tetragonal Pt2Be (space group I4/mmm) by DFT-r2SCAN => V/N 13 Å³ per atom
CsHg2F3 (space group P4/mmm) by DFT-r2SCAN => V/N 23 Å³ per atom
monoclinic LiNiO2 (lithium nickel dioxide) (space group C2) by DFT-r2SCAN => V/N 8 Å³ per atom
RuTe2 (space group Pa-3) by DFT-PBE => V/N 23 Å³ per atom; vs measured: volume 21.75 Å³/atom (diffraction)